First-principles data

Calculations on Mg2VO2(BO3) in Pbam with HSE06 yield a calculated energy gap of 2.76 eV.
With r²SCAN+rVV10, we obtain for RbKVSeS₂ in C2/m a calculated energy gap of 0.84 eV.
With r²SCAN, we obtain for ZnGa₂O₄ in Cmcm a calculated energy gap of 2.49 eV.
Calculations on Ag₃SbI₂F₆ in C2/m with r²SCAN yield a calculated energy gap of 2.10 eV.
With HSE06, we obtain for ordered CaCd₀.₇₅Zn₀.₂₅Hf₂O₆ in Pm a calculated energy gap of 4.99 eV.
Calculations on Ag₄Si in P4̄2₁c with HSE06 yield a calculated energy gap of 0.00 eV.
Calculations on Na4P2S6 in C2/m with HSE06 yield a calculated energy gap of 3.85 eV.
With HSE12s, we obtain for the (100) face of AgCd₂AlO₄ in I4̄2m (10.1 Å thick film) a calculated energy gap of 1.80 eV.
Calculations on HfZrN2 in P63/mmc with PBEsol yield a calculated energy gap of 0.00 eV.
With HSE06, we obtain for RbSrIrH6 in F-43m (on the lattice of CsSrIrH6) a calculated energy gap of 4.38 eV.
With r²SCAN, we obtain for YMg₁₄Al in Amm2 a calculated energy gap of 0.00 eV.
With HSE03, we obtain for CdGaBiTe in R3m a calculated energy gap of 0.00 eV.
Calculations on KHgAsO₄ in I4̄ with HSE06 yield a calculated energy gap of 3.45 eV.
Calculations on ordered Sc₀.₅Ga₀.₂₅Al₀.₂₅N in P1 with HSE06 yield a calculated energy gap of 2.15 eV.
Calculations on Bi₂CuVO₇ in P1̄ with HSE06 yield a calculated energy gap of 0.76 eV.
With HSE06, we obtain for Rb₃La₂DySe₆ in C2/m (remark: 4f levels left out) a calculated energy gap of 2.91 eV.
Calculations on Ag₂Zr(PO₄)₂ in P3̄ with HSE06 yield a calculated energy gap of 4.80 eV.
Calculations on a random alloy of CuAl0.25Ga0.75Se2 in I-42d with HSE06 yield a calculated energy gap of 1.54 eV.
Calculations on CaYIr₂Ga in Imm2 (under +3% shear between [001] and [100]) with HISS yield a calculated energy gap of 0.00 eV.
With B1WC, we obtain for SnCl2 in P21/m a calculated energy gap of 3.88 eV. Experiment gives SnCl2 (Pnma) a band gap of 3.9 eV (300 K, diffuse reflectance).
Calculations on Li₂SO₄·H₂O in P2₁ with HSEsol yield a calculated energy gap of 7.71 eV.
With r²SCANh, we obtain for Ga₂Al₆P₆S₃ in Cmc2₁ a calculated energy gap of 3.08 eV.
Calculations on ordered Hf₀.₅Zr₀.₅Se₂ in C2/m with r²SCAN+rVV10 yield a calculated energy gap of 0.59 eV.
With MS2, we obtain for Hf2Fe3As2 in R3m a calculated energy gap of 0.90 eV.
With HSE06, we obtain for Li₂MnP₄O₁₂ in Pnma a calculated energy gap of 5.74 eV.
With DD-r²SCANH, we obtain for C6N6O3 in P63/m (at 2 GPa) a calculated energy gap of 4.55 eV.
Calculations on C4H15NO12Si5 in P21 with HSE06 yield a calculated energy gap of 7.34 eV.
With r²SCAN, we obtain for ordered Ba₀.₅Sr₀.₅Cl₂ in P4/mmm (biaxially strained by +2.4% in the (110) plane, cell otherwise fixed) a calculated energy gap of 5.51 eV.
With SCAN, we obtain for CsCl-type LiPd a calculated energy gap of 0.00 eV.
Calculations on RhAuSb6 in C2/m with r²SCAN+rVV10 yield a calculated energy gap of 0.00 eV.
With HSE06, we obtain for NaCr₃O₈ in C2/m a calculated energy gap of 3.15 eV.
Calculations on a (0001) surface slab of Au₃Cu (thickness ≈ 12 Å, indexed as {0001} in the underlying hexagonal cell, Pd substituted for the outermost Au) with HSE06 yield a calculated energy gap of 0.00 eV.